Simulation summary

PET-OMAD-S (machine-learned potential) run on HfPtSi [Pnma] finished: K0 = 187 GPa
DFT (r2SCAN) run on RuZr₃N₄ [I4/mmm] finished: K0 = 266 GPa
DFT (PBEsol) run on GaAlAs2 [P-4m2], on the lattice of GaAlP2 finished: K0 = 115 GPa
DFT (r2SCAN) run on PbHfO₄ [Pca2₁] finished: K0 = 158 GPa
PET-OMat-S (machine-learned potential) run on HfNbN [P4/nmm] finished: K0 = 210 GPa
DFT (PBEsol) run on B11 ZrAg [P4/nmm] finished: K0 = 121 GPa
DFT (PBE) run on HgZn2SSe2 [I-4m2] finished: K0 = 55 GPa
DFT (r2SCAN) run on W₂ReCo [Cmcm] finished: K0 = 247 GPa
DFT (PBE) run on Al₈C₃N₄ [R3̄m] finished: K0 = 170 GPa
DFT (PBEsol) run on cubic BSb finished: K0 = 106 GPa
PET-OMAD-S (machine-learned potential) run on Y₃Tl₂Zn [P3̄m1] finished: K0 = 61 GPa
r2SCAN+rVV10 run on EuMg2Sb2 [P-3m1] finished: K0 = 44 GPa
DFT (PBE) run on wurtzite BeS finished: K0 = 93 GPa [lab value: BeS (F-43m): bulk modulus = 105 GPa]
DFT (PBEsol) run on ordered ZnS₀.₅Te₀.₅ [P3m1], under biaxial strain of +3% in the (0001) plane finished: K0 = 50 GPa
DFT (PBE) run on D019 MoIr₃ finished: K0 = 340 GPa
SevenNet-0 (machine-learned potential) run on BaSrHfSnO₆ [R3̄m], (2,2) superlattice finished: K0 = 149 GPa
DFT (PBEsol) run on rock-salt NaF [Fm-3m] finished: K0 = 49 GPa [lab value: bulk modulus = 46.4 GPa (300 K, Birch equation fit, diamond anvil X-ray diffraction)]
PET-OMAD-S (machine-learned potential) run on Ru₂MoNi [P6̄m2] finished: K0 = 274 GPa
PET-OMAD-S (machine-learned potential) run on L12 PtCu₃ finished: K0 = 185 GPa
DFT (PBEsol) run on rock-salt SrS [Fm-3m], at 4 GPa finished: K0 = 70 GPa [lab value: SrS (Fm-3m) at ambient pressure: bulk modulus = 58 GPa (powder)]
MACE-MPA-0 (machine-learned potential) run on SrGa2 [P6/mmm] finished: K0 = 42 GPa
r2SCAN+rVV10 run on Mg₈O₇(OH)₂ [P1̄] finished: K0 = 138 GPa
DFT (PBEsol) run on ordered Sc₀.₅In₀.₅N [P4/mmm] finished: K0 = 195 GPa
DFT (r2SCAN) run on Lu2TiAl3 [R-3m] finished: K0 = 90 GPa